Calculated properties

HSE predicts that Li3TiV3O8 (C2/m) has a calculated bandgap energy of 2.25 eV.

HSE predicts that EuCdSn (P63mc) has a calculated bandgap energy of 0.00 eV.

r²SCAN gives Sr4CoSbO8 (Cmmm) a calculated bandgap energy of 1.09 eV.

HSE gives Tl4HfS4 (P-1) a calculated bandgap energy of 2.06 eV.

r²SCAN gives Ti6Al2C (P-62m) (with the lattice vectors of Ti6Ga2C) a calculated bandgap energy of 0.00 eV.

HSE gives K2BaI4 (C2/m) a calculated bandgap energy of 4.51 eV.

HSE predicts that SrLaMnTiO6 (P1) has a calculated bandgap energy of 2.74 eV.

r²SCAN+rVV10 gives In2S (R-3m) a calculated bandgap energy of 0.00 eV.

LDA predicts that InGaMgO4 (R3m) (+1.6% equibiaxial strain in (0001), other strain components zero) has a calculated bandgap energy of 2.06 eV.

r²SCAN+U+rVV10 gives MnFe3In2O9 (Cmcm) a calculated bandgap energy of 1.34 eV.

Measurements on AgAlSe2 (I-42d) find a band gap of 2.55 eV. HSE gives chalcopyrite AgAlSe2 a calculated bandgap energy of 2.31 eV.

HSE gives ZnRhTeO6 (P-31c) a calculated bandgap energy of 0.69 eV.

r²SCAN predicts that La32Co2Ni22Rh8C (Fmm2) (NSP calculation) has a calculated bandgap energy of 0.00 eV.

HSE predicts that Te2SeO7 (Pmn21) has a calculated bandgap energy of 4.49 eV.

r²SCAN predicts that NaMg2RhH8 (P-3m1) has a calculated bandgap energy of 2.00 eV.

HSE predicts that C20H19Br (Pc) has a calculated bandgap energy of 3.83 eV.